DFT results

ZrWC [P3m1]
functional: DFT-r2SCAN
lowest optical phonon at the zone centre (negative if imaginary): 134.0 cm⁻¹

ordered InP$_{0.25}$As$_{0.75}$ [Fmm2]
functional: DFT (LDA)
density: 5.594 g/cm³
mean distance to the nearest neighbour: 2.557 Å

SrZn2Sb2 [P-3m1]
functional: DFT-r2SCAN
volume: 27.2 Å³ per atom
expt.: volume 27.06 Å³/atom (diffraction)

delafossite copper aluminum dioxide [R-3m]
functional: DFT-r2SCAN
density: 5.14 g/cm³
energy above competing phases: -29 meV/atom
cohesive energy: 5.58 eV/atom
expt.: density 5.104 g/cm³ (rhombohedral, X-ray)

TiHgTl$_{2}$Se$_{4}$ [P2/m]
functional: r2SCAN+rVV10
density: 7.97 g/cm³
energy above competing phases: 78 meV/atom
cohesive energy: 3.30 eV/atom
states at Fermi level: 0.11 per eV per atom

Zn$_{5}$MgO$_{6}$ [R3], -1% (0001) biaxial strain
functional: vdW-DF-cx
calculated band gap: 1.21 eV

Hg$_{2}$NaO$_{2}$Cl [Cccm]
functional: r2SCAN+rVV10
density: 7.00 g/cm³
cohesive energy: 2.59 eV/atom

Ni3In2Bi2 [C2/m], (001) surface, 15.4 Å film
functional: DFT-PBEsol
work function: 3.97 eV

ordered Sc$_{0.5}$In$_{0.5}$N [P-4m2], +1% (001) biaxial strain
functional: rSCAN
mean electron effective mass: 0.28 electron masses

α-Ga4GeO8 [C2/m]
functional: DFT-r2SCAN
volume: 10.8 Å³ per atom
expt.: volume 10.84 Å³/atom (diffraction)

ordered Sn$_{0.25}$Si$_{0.75}$O$_{2}$ [Immm]
functional: DFT-PBEsol
volume: 8.9 Å³ per atom

TaV2 [P63/mmc]
functional: DFT-r2SCAN
density: 10.50 g/cm³
cohesive energy: 5.90 eV/atom
states at Fermi level: 0.75 per eV per atom

Mn$_{5}$O$_{8}$ [C2/m]
functional: DFT-r2SCAN
calculated least direct gap: 0.87 eV

chalcopyrite silver thioaluminate
functional: G0W0 with the Wannier-Mott model (from r2SCAN)
remark: with the Wannier-Mott model standing in for that equation
calculated optical gap by G0W0 and the Bethe-Salpeter equation: 3.40 eV
expt.: band gap 3.19 eV (single crystal, 300 K, thermoreflectance)

Ag$_{2}$SrGe$_{2}$ [I4/mmm]
functional: DFT-r2SCAN
volume: 21.5 Å³ per atom
expt.: volume 21.49 Å³/atom (diffraction)

Fe$_{2}$CaS$_{4}$ [I422]
functional: DFT-r2SCAN
largest atomic moment: 3.29 μB
magnetisation: 0.00 T

chalcopyrite silver aluminium diselenide [I-42d]
functional: DD-r2SCANH with spin-orbit coupling
excess of the least direct gap over the band gap by DD-r2SCANH: 0.00 eV

half-Heusler titanium cobalt antimonide, +1.2% (001) biaxial strain
functional: GW (G0W0@PBE)
calculated smallest direct gap: 2.025 eV

α-Ti [P63/mmc]
functional: DFT-r2SCAN
density of states within about 0.2 eV of the Fermi level: 0.902 states/eV per atom
mean Fermi velocity: 3.017 10⁵ m/s
Drude plasma energy (mean over directions): 3.903 eV
Drude plasma energy (in the basal plane): 3.837 eV
Drude plasma energy (along c): 4.032 eV
resistivity times mean free path, ρλ (mean over directions): 12.09 10⁻¹⁶ Ω m²
expt.: plasma energy 2.52 eV (Drude fit by eye to infrared optical constants)

Hf3Ir2Pt7 [P4/mmm]
functional: DFT-r2SCAN
volume: 15.9 Å³ per atom

Al$_{2}$Mn$_{3}$Th [P6/mmm]
functional: DFT-r2SCAN
largest atomic moment: 3.57 μB
magnetisation: 0.00 T
size of the spin polarisation at Fermi level: 0.0 %
lead of parallel spins over the best other order: -100.8 meV per magnetic atom

chalcopyrite copper gallium ditelluride
functional: DFT-PBEsol
bulk modulus: 56 GPa
expt.: bulk modulus 44 GPa (chalcopyrite)

barium digermanide [P6/mmm]
functional: r2SCAN, for the best-conducting or the mean polarisation
energy of the lowest plasmon for the best-conducting or the mean polarisation: 11.48 eV

In$_{3}$PAs$_{2}$ [P3m1]
functional: AM05
calculated band gap: 0.00 eV
expt.: In3PAs2 (alloy, F-43m): band gap 0.7 eV (0 K, transmission edge and photoluminescence)

CuCaP [P6$_{3}$/mmc]
functional: DFT-r2SCAN
density: 4.07 g/cm³
energy above competing phases: -131 meV/atom
cohesive energy: 4.12 eV/atom
states at Fermi level: 0.04 per eV per atom

Lu2ZrSb2 [P4/nmm]
functional: r2SCAN+rVV10
net magnetic moment: 0.00 μB per atom

BiMn$_{2}$Sb [P-6m2]
functional: PBE with spin-orbit coupling in second variation
anisotropy constant K in PBE: 0.33 MJ/m³
anisotropy energy per magnetic atom in PBE: 0.096 meV
orbital moment of the most magnetic atom in PBE: 0.063 μB

Ba3Pb2Se2 [R-3m]
functional: r2SCAN+rVV10
volume: 36.6 Å³ per atom

Ir$_{2}$CoTi [P4mm]
functional: DFT-PBEsol
lowest optical phonon at the zone centre (negative if imaginary): 112.5 cm⁻¹

RuLiO$_{3}$ [R3c]
functional: DFT-HSE06
calculated band gap: 1.58 eV

SnCuO$_{2}$ [P4mm], 2D sheet, 3L
functional: PBE+D3(BJ)
mean distance to the nearest neighbour: 2.025 Å
height between the outermost atoms: 10.21 Å
mean spacing of the layers: 4.331 Å

Ru$_{5}$Ti$_{4}$Sb$_{2}$ [P3m1]
functional: DFT-r2SCAN
formation energy: -0.72 eV per atom